DFT results

formula, space group, method, isochoric heat capacity (50 K) [J/(mol K)], isochoric heat capacity (100 K) [J/(mol K)], isochoric heat capacity (200 K) [J/(mol K)], isochoric heat capacity (298 K) [J/(mol K)], isochoric heat capacity (600 K) [J/(mol K)], isochoric heat capacity (1000 K) [J/(mol K)], expt.
chondrodite Mg5Si2O8F2, -, r²SCAN, 17, 87, 219, 294, 379, 406, -
SrNi(CN)4·5H2O, No. 12, r²SCAN+rVV10, 85, 180, 302, 370, 455, 510, -
ZnTeO4, No. 13, r²SCAN, 15.6, 43.8, 86.4, 111.0, 137.4, 145.2, -
KSb4F13, No. 82, r²SCAN, 126, 238, 346, 392, 432, 443, -
lithium tungstate-IV (Li2WO4), -, r²SCAN, 16.1, 46.2, 98.7, 127.4, 158.9, 168.7, -
Y5ScN6, No. 12, r²SCAN, 29, 103, 203, 246, 284, 294, -
Cu2ZnSnS4, I-4, r²SCAN, 56.0, 110.4, 164.0, 181.6, 195.2, 197.6, "heat capacity = 190 J/(mol K) (polycrystal, 295 K, relaxation calorimetry)"
TlAuCl4, C2/c, r²SCAN+rVV10, 69.6, 103.8, 132.0, 140.4, 147.0, 148.8, -
half-Heusler ZrRhSb, -, r²SCAN, 18.3, 47.7, 66.3, 70.8, 73.8, 74.4, -
LiH2F3, No. 62, r²SCAN+rVV10, 13.2, 41.4, 74.4, 91.2, 117.0, 132.0, -
Mg2Mn3O8, No. 12, r²SCAN+U, 13, 60, 164, 228, 294, 313, -
Ba2MgSb2, No. 72, r²SCAN+rVV10, 67.0, 99.0, 116.5, 121.0, 123.5, 124.5, -
KMgBO3, No. 198, r²SCAN, 17.4, 48.0, 84.0, 103.2, 130.2, 141.0, -
PdSn4, No. 68, r²SCAN, 68.5, 104.5, 119.0, 122.0, 124.0, 124.5, -
CoCrS3, No. 11, r²SCAN, 13.0, 47.5, 92.5, 108.5, 120.5, 123.0, -
ordered BaZr0.5Ti0.5N2, No. 99, r²SCAN, 19.2, 40.4, 67.2, 80.4, 94.0, 97.6, -
Li2Ta4O11, No. 167, r²SCAN, 48, 131, 253, 320, 389, 411, -
Ba2TaVO6, I4/mmm, r²SCAN+U, 35, 91, 166, 201, 235, 244, -
Ca3Mg2Cu2Sb4, No. 164, r²SCAN+rVV10, 98, 190, 246, 261, 271, 273, -
GdOCl, P4/nmm, r²SCAN, 17.1, 37.5, 57.3, 65.1, 72.0, 73.8, -
Ba5Al5Pb, No. 187, r²SCAN, 131, 202, 250, 263, 272, 273, -
LaB3O6, C2/c, r²SCAN, 20, 57, 106, 142, 203, 230, -
Sr2WN3, No. 2, r²SCAN, 32.4, 69.6, 104.4, 121.2, 139.8, 145.8, -
Ag2MnSnSe4, No. 31, r²SCAN+rVV10, 89.6, 147.2, 182.4, 192.0, 197.6, 199.2, -
MnNbO3, No. 2, r²SCAN+U, 12.0, 39.0, 78.0, 98.0, 116.5, 121.5, -
AgTaWO6, No. 146, r²SCAN, 38.7, 86.4, 145.8, 175.5, 207.9, 217.8, -
calcium scandium silicate (Ca3Sc2Si3O12), No. 230, r²SCAN, 24, 110, 260, 344, 446, 478, -
Zn2GeAs4, Pnma, r²SCAN, 54.6, 112.0, 153.3, 164.5, 172.2, 173.6, -
Na2CuScF7, Pnma, r²SCAN, 44, 120, 204, 236, 264, 271, -
Na4BiPu3S8, R-3m, r²SCAN, 123, 261, 354, 378, 394, 397, -
cesium uranyl chloride (Cs2UO2Cl4), No. 12, r²SCAN+rVV10, 99.0, 153.9, 190.8, 203.4, 216.9, 221.4, -
Cd3BeTe4, No. 215, r²SCAN+rVV10, 92.0, 145.6, 178.4, 188.8, 196.8, 198.4, -